[DFT (r2SCAN)] tetragonal plutonium nickel silicide (PuNi₂Si₂) in No. 139: ε1 at 633 nm = -0.14, imaginary dielectric function ε2(633 nm) = 10
[r2SCAN+rVV10] cubic Cu(111) deposited on cubic ZnS(110), lattice match 3 (remark: this method failed a lab check: work of separation): work per unit area to separate the interface into two free surfaces = 1.16 J m⁻²
[DFT (r2SCAN)] orthorhombic intermetallic Sr₆CuZn₅ in No. 65: elastic modulus c44 = 19.5 GPa, elastic modulus c55 = 19.4 GPa, elastic modulus c66 = 16.4 GPa
[DFT (r2SCAN)] PrRuO3 in Pnma: Vzz(Ru) = -12.4 ×10²¹ V/m², electric field gradient asymmetry η at the ruthenium nucleus = 0.59, Ru NQCC (absolute value) = 138 MHz, highest-frequency Ru NQR line = 39.2 MHz
[r2SCAN+rVV10] trigonal intermetallic SrZn₂Bi₂ in No. 164: interband imaginary permittivity ε″ at 3 eV = 23, interband imaginary permittivity ε″ at 5 eV = 8.3
[r2SCAN+rVV10] trigonal AgScP₂Se₆ in No. 163, electron self-trapping (remark: the carrier may be free): self-trapping energy EST = 0.15 eV, energy level below the conduction band minimum = 0.72 eV, lattice distortion energy = 0.57 eV
[r2SCAN with spin–orbit coupling] orthorhombic intermetallic Co₂Ni₅Pt in No. 71: magnetocrystalline anisotropy constant = 2.26 MJ/m³, magnetocrystalline anisotropy field μ₀H_A = 5.7 T, dimensionless magnetic hardness (κ) = 1.69, theoretical (BH)_max = 197 kJ/m³, spin contribution to the magnetization = 0.99 T
[r2SCAN+rVV10 with HSE06 band edges] MgHgSn2P4 in I-4, O on P's site: no. of unpaired e⁻ (charge +1) = 0.00, no. of unpaired e⁻ (charge 0) = 1, no. of unpaired e⁻ (charge -1) = 0.00
[r2SCAN+rVV10 shifted to the HSE06 gap] triclinic C₇H₁₂O₄ in No. 2: energy at which direct absorption first reaches 1 per micrometre = 5.70 eV, calculated absorption threshold measured from the band-gap energy = 0.12 eV, energy at which direct absorption first reaches 10 per micrometre = 7.35 eV, direct-transition absorption coefficient α(589 nm) = 0.00 per μm, photovoltaic efficiency limit of a 0.5 μm film from direct optical transitions = 0.0 %
[r2SCAN+U] monoclinic thallium cerium fluoride (Tl₅Ce₂F₁₂) in No. 12: average QTAIM atomic volume of Tl = 31.5 Å^3, average QTAIM atomic volume of Ce = 15.3 Å^3, average QTAIM atomic volume of F = 15.6 Å^3
[DFT (r2SCAN)] tetragonal intermetallic Ti₂CrPd in No. 123: resistivity × MFP, worst axis = 19.9 ×10⁻¹⁶ Ω m², current spin polarisation P = -13 %
[PBEsol+DMFT] cubic intermetallic TaCo₂Ga in No. 225, -3.6% equibiaxial strain in (001): calculated band gap = 0.00 eV
[DFT (r2SCAN)] orthorhombic calcium zinc germanide (Ca₂ZnGe₃) in No. 25: interband imaginary permittivity ε″ at 3 eV = 13, interband imaginary permittivity ε″ at 5 eV = 7.1
[r2SCAN+rVV10] TlFeSe2 in C2/m: Fe–Se nearest-neighbor distance = 2.35 angstrom, Tl–Se nearest-neighbor distance = 3.20 angstrom
[r2SCAN+U shifted to the HSE06 gap] HgV4Cl8 in C2/m: energy at which direct absorption first reaches 1 per micrometre = 3.37 eV, calculated absorption threshold measured from the band-gap energy = 0.16 eV, energy at which direct absorption first reaches 10 per micrometre = 4.18 eV, direct-transition absorption coefficient α(589 nm) = 0.00 per μm, photovoltaic efficiency limit of a 0.5 μm film from direct optical transitions = 1.7 %
[rev-vdW-DF2] 1T-niobium ditelluride: average volume per atom = 27.5 Å^3/atom [measured: NbTe2 (C2/m): volume = 26.20 Å³/atom (diffraction)]
[DFT (r2SCAN)] LaZn4Ga3 in P4/mmm: Zn NQCC (absolute value) = 6.30 MHz, highest-frequency Zn NQR line = 1.88 MHz
[hybrid DFT (HSE06)] trigonal AlSiO₃ in No. 162, V_O center: (+2/+1) defect level above the top of the valence band = 1.91 eV, (+2/+1) defect level below the bottom of the conduction band = 4.90 eV, (+1/0) defect level above the top of the valence band = 2.18 eV, (+1/0) defect level below the bottom of the conduction band = 4.63 eV, (0/-1) defect level above the top of the valence band = 5.88 eV, (0/-1) defect level below the bottom of the conduction band = 0.94 eV
[DFT (r2SCAN)] monoclinic Zr₂TiNiPd₃As₄ in No. 6: Vzz(Ti) = -1.51 ×10²¹ V/m², electric field gradient asymmetry η at the titanium nucleus = 0.01, Ti NQCC (absolute value) = 8.99 MHz, highest-frequency Ti NQR line = 1.93 MHz, Vzz(Ni) = -1.84 ×10²¹ V/m², electric field gradient asymmetry η at the nickel nucleus = 0.82
[r2SCAN+rVV10] tetragonal cesium potassium silver bromide (Cs₂KAg₂Br₇) in No. 139: ΔEf = -1.22 eV atom⁻¹
[r2SCAN+U] tetragonal magnesium zinc vanadium oxide (Mg₆ZnVO₈) in No. 123, at T = 300 K: frequency ω at which the normalized cumulative κL reaches 50% = 75 cm^-1, frequency ω at which the normalized cumulative κL reaches 90% = 296 cm^-1
[DFT (r2SCAN)] Cu2AgZn8 in C2/m: mean Bader effective charge QB of Cu = -0.17 e, mean Bader effective charge QB of Ag = -0.39 e, mean Bader effective charge QB of Zn = 0.09 e
[r2SCAN+rVV10] triclinic C₁₈H₁₅ClN₂ in No. 2: average volume per atom = 9.9 Å^3/atom
[DFT (r2SCAN)] monoclinic nickel monosilicide in No. 12: interband imaginary permittivity ε″ at 3 eV = 13, interband imaginary permittivity ε″ at 5 eV = 12
[r2SCAN+rVV10] monoclinic cesium plutonium chloride (CsPuCl₁₄) in No. 5: density of states at the Fermi level with spin-orbit coupling = 0.21 per eV per atom
[PET-OMAD-S (machine-learned potential)] cubic intermetallic ZrPdSn in No. 216 (remark: without LO-TO splitting): highest phonon wavenumber at q = 0 (without LO–TO splitting) = 193 cm^-1
[DFT (r2SCAN)] hexagonal calcium platinum palladium boride (CaPt₃PdB) in No. 191, Cu_Pd center, sublattice concentration 1/6: DOS near EF (about ±0.4 eV) = 0.392 states/eV per atom
[DFT (r2SCAN)] La8C3N in P63mc: average QTAIM atomic volume of La = 30.3 Å^3, average QTAIM atomic volume of C = 18.6 Å^3, average QTAIM atomic volume of N = 17.4 Å^3
[DFT (r2SCAN)] CaPt2Al4 in Pnma: wavelength at the reflectance minimum = 430 nm, reflectance at the local minimum of the reflection spectrum = 35 %
[r2SCAN+rVV10] orthorhombic BCTSe in No. 23: crystallographic density Dx = 5.44 g/cm3 [measured: BaCu2SnSe4 (orthorhombic, Ama2): density = 5.501 g/cm³ (X-ray density)]
[r2SCAN+U ΔSCF, scaled to measurement] monoclinic Ba₂Ca₂MgSi₂N₆ in No. 15: estimated position of the lowest-energy 4f–5d absorption of trivalent cerium = 1.79 eV
[DFT (r2SCAN)] orthorhombic ordered NbW₁.₅Mo₁.₅ in No. 71: average volume per atom = 16.3 Å^3/atom